Simulation summary

Q: What does r2SCAN meta-GGA give for monoclinic Zr4Co2In3Ga2 in P2/m?
A: The volume is 19.1 Å³ per atom.

Q: What does r2SCAN meta-GGA give for tetragonal La2Co3IrP4 in P-4m2?
A: The volume is 15.5 Å³ per atom.

Task: estimate the r2SCAN meta-GGA result for cubic Mg3VNi2 in Fd-3m.
Answer: volume 15.5 Å³ per atom

Task: estimate the PET-MAD-S 1.6 (machine-learned potential) result for tetragonal MgAgF4 in I4/mcm.
Answer: volume 11.6 Å³ per atom

Task: estimate the r2SCAN meta-GGA result for tetragonal UMn4Al8 in I4/mmm.
Answer: volume 15.6 Å³ per atom
In the lab, it shows a volume of 15.17 Å³/atom (diffraction).

Task: estimate the SevenNet-l3i5 (machine-learned potential) result for LaPd2GeSi in I4mm.
Answer: volume 19.2 Å³ per atom

Task: estimate the r²SCAN+U result for triclinic CoMoO3(SeO3)·H2O in P-1.
Answer: volume 11.3 Å³ per atom
Measurements on it find a volume of 11.26 Å³/atom (293 K, diffraction).

Task: estimate the r²SCAN+U result for monoclinic YCoMnO5 in C2/c.
Answer: volume 11.1 Å³ per atom

Task: estimate the rev-vdW-DF2 result for monoclinic HfV2Se6 in C2/m.
Answer: volume 21.5 Å³ per atom

Task: estimate the r2SCAN meta-GGA result for orthorhombic La3Cu5 in Pnma.
Answer: volume 21.1 Å³ per atom

Task: estimate the r²SCAN+rVV10 result for monoclinic Ag6AuTe4 in Cm.
Answer: volume 23.5 Å³ per atom

Q: What does r²SCAN+rVV10 give for InIBr4 in C2/c?
A: The volume is 39.5 Å³ per atom.

Q: What does PBEsol+D3(BJ) give for orthorhombic strontium trisulfide (SrS3) in Aea2?
A: The volume is 22.9 Å³ per atom.

Task: estimate the r2SCAN meta-GGA result for tetragonal La6MgAg in I4/mmm.
Answer: volume 34.2 Å³ per atom

Task: estimate the r²SCAN+rVV10 result for CePrH2Cl4 in P-6m2.
Answer: volume 21.9 Å³ per atom

Task: estimate the HSE12 result for monoclinic GaAl3PNAs2 in Cm.
Answer: volume 18.4 Å³ per atom

Task: estimate the r2SCAN meta-GGA result for orthorhombic SrO3 in Aea2.
Answer: volume 14.2 Å³ per atom

Q: What does r²SCAN+rVV10 give for triclinic C20H18I4N4O2 in P-1?
A: The volume is 12.9 Å³ per atom.
Measurements on C20H18I4N4O2 (P-1) find a volume of 14.11 Å³/atom (273 K, diffraction).

Q: What does r2SCAN meta-GGA give for orthorhombic Tm2Au in Pnma?
A: The volume is 24.7 Å³ per atom.

Q: What does HISS give for monoclinic Ba4Cu3 in C2/m?
A: The volume is 40.5 Å³ per atom.

Q: What does HSE06 hybrid DFT give for monoclinic Mg8SeSTe6 in Pm (+2% axial strain in the [010] direction)?
A: The volume is 31.3 Å³ per atom.

Q: What does r²SCAN+U give for tetragonal La3AcCu2O8 in P4mm?
A: The volume is 14.7 Å³ per atom.

Task: estimate the rev-vdW-DF2 result for orthorhombic CaAg3Ga2 in Cmmm (-2% (001) biaxial strain).
Answer: volume 19.3 Å³ per atom

Task: estimate the r2SCAN meta-GGA result for Cs2LiLaF6 in Fm-3m.
Answer: volume 18.1 Å³ per atom

Task: estimate the DFT (PBEsol) result for trigonal CsNaSeF6 in P312.
Answer: volume 20.2 Å³ per atom

Q: What does r²SCAN+rVV10 give for MnS6F2 in C2/m (-2.4% biaxial strain in the (010) plane)?
A: The volume is 17.9 Å³ per atom.

Task: estimate the MACE-MPA-0 (machine-learned potential) result for hexagonal Zr3Ti3Ge2P in P-62m.
Answer: volume 17.5 Å³ per atom

Task: estimate the PET-MAD-S 1.6 (machine-learned potential) result for CdHgSTe in P3m1 (+0.5% biaxial strain in the (11-20) plane).
Answer: volume 30.4 Å³ per atom

Q: What does MACE-MPA-0 (machine-learned potential) give for Ru3Pt in Pm-3m?
A: The volume is 14.2 Å³ per atom.

Task: estimate the r2SCAN meta-GGA result for orthorhombic CuZn3Ga in Cmcm.
Answer: volume 14.3 Å³ per atom

Task: estimate the r²SCAN+rVV10 result for orthorhombic distrontium silicide in Pnma.
Answer: volume 32.9 Å³ per atom
In the lab, it shows a volume of 33.35 Å³/atom (diffraction).

Task: estimate the r2SCAN meta-GGA result for tetragonal ordered LaMg0.8Zn0.2 in P4/mmm.
Answer: volume 30.5 Å³ per atom